Formula  Space group  Case  Theory  Remark  Result  measured
EuIrP  P213  -  r²SCAN  -  energy above hull 0.0 meV/atom; cohesive energy 5.45 eV/atom; states at Fermi level 0.80 per eV per atom; unenhanced Sommerfeld coefficient 5.64 mJ/(mol K²); density 10.2 g/cm³; formation energy with spin-orbit coupling -1.211 eV/atom  -
AgWNbTi  Pmmm  on the lattice of TiNbWRu  PBEsol+DMFT  -  electronic heat capacity coefficient γ 8.528 mJ/(mol K²)  -
SnIn2O5  Cmcm  -  r²SCAN  -  vibrational entropy (50 K) 11.2 J/(mol K); vibrational entropy (100 K) 43.2 J/(mol K); vibrational entropy (200 K) 110.4 J/(mol K); vibrational entropy (298 K) 166.4 J/(mol K); vibrational entropy (600 K) 287.2 J/(mol K); vibrational entropy (1000 K) 384.8 J/(mol K)  -
Bi2CoHf6  P-62m  -  r²SCAN  -  vibrational entropy (50 K) 54.9 J/(mol K); vibrational entropy (100 K) 153.9 J/(mol K); vibrational entropy (200 K) 289.8 J/(mol K); vibrational entropy (298 K) 376.2 J/(mol K); vibrational entropy (600 K) 530.1 J/(mol K); vibrational entropy (1000 K) 644.4 J/(mol K)  -
SnPd5  C2/m  -  r²SCAN  -  energy above hull 0.0 meV/atom; cohesive energy 4.31 eV/atom; states at Fermi level 0.55 per eV per atom; unenhanced Sommerfeld coefficient 7.74 mJ/(mol K²); density 11.54 g/cm³; formation energy with spin-orbit coupling -0.349 eV/atom  -
PtNa2H6  Fm-3m  -  r²SCAN  -  isochoric heat capacity (50 K) 32.4 J/(mol K); isochoric heat capacity (100 K) 62.1 J/(mol K); isochoric heat capacity (200 K) 90.9 J/(mol K); isochoric heat capacity (298 K) 113.4 J/(mol K); isochoric heat capacity (600 K) 160.2 J/(mol K); isochoric heat capacity (1000 K) 190.8 J/(mol K)  -
w-BAs  -  -  r²SCAN  -  mean linear thermal expansion coefficient at 300 K 3.840 10⁻⁶/K; mean Grüneisen parameter at 300 K 0.795; heat capacity at constant pressure at 300 K 34.14 J/(mol K); entropy at 298.15 K 30.92 J/(mol K)  BAs (F-43m): Grüneisen parameter = 0.82 (295 K, from measured expansion), standard entropy = 31.5 J/(mol K) (298 K); BAs (cubic, F-43m): linear thermal expansion coefficient = 3.85 10⁻⁶/K (X-ray diffraction); BAs (zincblende, F-43m): heat capacity = 34 J/(mol K) (300 K)
CoRh2Se2S2  Imma  -  PBEsol+DMFT  -  electronic heat capacity coefficient γ 13.587 mJ/(mol K²)  -
CuCo2Hf4  R-3m  -  PBEsol+DMFT  -  electronic heat capacity coefficient γ 18.991 mJ/(mol K²)  -
CoLaSb  I41md  on the lattice of LaCoAs  PBEsol+DMFT  -  electronic heat capacity coefficient γ 10.959 mJ/(mol K²)  -
Sr2NiZn3  Pmm2  -  r²SCAN  -  energy above hull 59 meV/atom; cohesive energy 2.28 eV/atom; states at Fermi level 0.56 per eV per atom; unenhanced Sommerfeld coefficient 7.92 mJ/(mol K²); density 5.00 g/cm³  -
Tl3BSe3  P21/m  -  r2SCAN+rVV10  -  vibrational entropy (50 K) 100.8 J/(mol K); vibrational entropy (100 K) 184.8 J/(mol K); vibrational entropy (200 K) 283.5 J/(mol K); vibrational entropy (298 K) 345.8 J/(mol K); vibrational entropy (600 K) 462.0 J/(mol K); vibrational entropy (1000 K) 549.5 J/(mol K)  -
PtNi5  P-62m  -  r²SCAN  -  energy above hull 57 meV/atom; cohesive energy 4.83 eV/atom; states at Fermi level 1.38 per eV per atom; unenhanced Sommerfeld coefficient 19.44 mJ/(mol K²); density 11.79 g/cm³; formation energy with spin-orbit coupling -0.004 eV/atom  -
Ni5Co  C2/m  -1% biaxial strain in the (001) plane  PBEsol+DMFT  -  electronic heat capacity coefficient γ 133.50 mJ/(mol K²)  -
In6Mg7  R-3m  -  r²SCAN  -  energy above hull 120 meV/atom; cohesive energy 2.04 eV/atom; states at Fermi level 0.41 per eV per atom; unenhanced Sommerfeld coefficient 12.5 mJ/(mol K²); density 4.60 g/cm³  -
Ca6S5  C2/m  -  r2SCAN+rVV10  -  isochoric heat capacity (50 K) 47 J/(mol K); isochoric heat capacity (100 K) 148 J/(mol K); isochoric heat capacity (200 K) 231 J/(mol K); isochoric heat capacity (298 K) 253 J/(mol K); isochoric heat capacity (600 K) 268 J/(mol K); isochoric heat capacity (1000 K) 273 J/(mol K)  -
AuSb2P  Cm  -  r²SCAN  -  energy above hull 118 meV/atom; cohesive energy 2.94 eV/atom; states at Fermi level 0.31 per eV per atom; unenhanced Sommerfeld coefficient 2.92 mJ/(mol K²); density 8.46 g/cm³; formation energy with spin-orbit coupling 0.031 eV/atom  -
HfPdAl2  P4/mmm  -  r²SCAN  -  energy above hull 53 meV/atom; cohesive energy 5.10 eV/atom; states at Fermi level 0.27 per eV per atom; unenhanced Sommerfeld coefficient 2.60 mJ/(mol K²); density 8.63 g/cm³; formation energy with spin-orbit coupling -0.689 eV/atom  -
Pb3Zr5Se  P63/mcm  -  r²SCAN  -  vibrational entropy (50 K) 42.3 J/(mol K); vibrational entropy (100 K) 129.6 J/(mol K); vibrational entropy (200 K) 260.1 J/(mol K); vibrational entropy (298 K) 344.7 J/(mol K); vibrational entropy (600 K) 498.6 J/(mol K); vibrational entropy (1000 K) 612.0 J/(mol K)  -
V3TiB4  Pmm2  -  r²SCAN  -  energy above hull 10 meV/atom; cohesive energy 6.34 eV/atom; states at Fermi level 0.30 per eV per atom; unenhanced Sommerfeld coefficient 5.68 mJ/(mol K²); density 5.42 g/cm³  -
In3Co2Nb3  P-62m  -  PBEsol+DMFT  -  electronic heat capacity coefficient γ 38.864 mJ/(mol K²)  -
ordered MgSe0.2S0.8  I4/mmm  -  r²SCAN  -  isochoric heat capacity (50 K) 7.4 J/(mol K); isochoric heat capacity (100 K) 25.0 J/(mol K); isochoric heat capacity (200 K) 40.8 J/(mol K); isochoric heat capacity (298 K) 45.4 J/(mol K); isochoric heat capacity (600 K) 48.8 J/(mol K); isochoric heat capacity (1000 K) 49.4 J/(mol K)  -
a-Fe0.77Mo0.1B0.13  -  -  r²SCAN  a learned potential made the glass  vibrational entropy at 300 K 3.27 k_B per atom; zero-point energy 43.5 meV/atom  -
Pt6NiCo  P4/mmm  -  r²SCAN  -  energy above hull 7 meV/atom; cohesive energy 5.54 eV/atom; states at Fermi level 1.16 per eV per atom; unenhanced Sommerfeld coefficient 21.76 mJ/(mol K²); density 18.61 g/cm³; formation energy with spin-orbit coupling -0.099 eV/atom  -
alphaII-VO5P  -  -  r2SCAN+rVV10  -  isochoric heat capacity (50 K) 14.7 J/(mol K); isochoric heat capacity (100 K) 41.3 J/(mol K); isochoric heat capacity (200 K) 83.3 J/(mol K); isochoric heat capacity (298 K) 110.6 J/(mol K); isochoric heat capacity (600 K) 149.8 J/(mol K); isochoric heat capacity (1000 K) 164.5 J/(mol K)  -
Al12MgSc3  P4/mmm  -  r²SCAN  -  energy above hull 17 meV/atom; cohesive energy 3.90 eV/atom; states at Fermi level 0.33 per eV per atom; unenhanced Sommerfeld coefficient 12.5 mJ/(mol K²); density 2.93 g/cm³  -
Cu3IrNi4  P2/c  -  r²SCAN  -  energy above hull 69 meV/atom; cohesive energy 4.61 eV/atom; states at Fermi level 0.83 per eV per atom; unenhanced Sommerfeld coefficient 15.68 mJ/(mol K²); density 11.22 g/cm³; formation energy with spin-orbit coupling 0.060 eV/atom  -
Mn2ScGe2  I4/mmm  -  r²SCAN  -  energy above hull 40 meV/atom; cohesive energy 4.09 eV/atom; states at Fermi level 0.68 per eV per atom; unenhanced Sommerfeld coefficient 7.95 mJ/(mol K²); density 6.00 g/cm³  -
RhMnCaP2  I-4m2  -  r²SCAN  -  energy above hull 73 meV/atom; cohesive energy 4.48 eV/atom; states at Fermi level 0.46 per eV per atom; unenhanced Sommerfeld coefficient 5.35 mJ/(mol K²); density 5.44 g/cm³  -
Ti2CoSb  P21/m  -  PBEsol+DMFT  -  electronic heat capacity coefficient γ 9.756 mJ/(mol K²)  -
ZnPt9Sb2  P4/mmm  -  r²SCAN  -  energy above hull 51 meV/atom; cohesive energy 5.07 eV/atom; states at Fermi level 0.38 per eV per atom; unenhanced Sommerfeld coefficient 10.7 mJ/(mol K²); density 17.86 g/cm³; formation energy with spin-orbit coupling -0.221 eV/atom  -
filled skutterudite Fe4SrSb12  -  -  r²SCAN  -  energy above hull 41 meV/atom; cohesive energy 3.10 eV/atom; states at Fermi level 0.28 per eV per atom; unenhanced Sommerfeld coefficient 11.1 mJ/(mol K²); density 7.50 g/cm³; formation energy with spin-orbit coupling -0.099 eV/atom  Sommerfeld coefficient = 87 mJ/(mol K²) (filled skutterudite, C/T extrapolated to 0 K)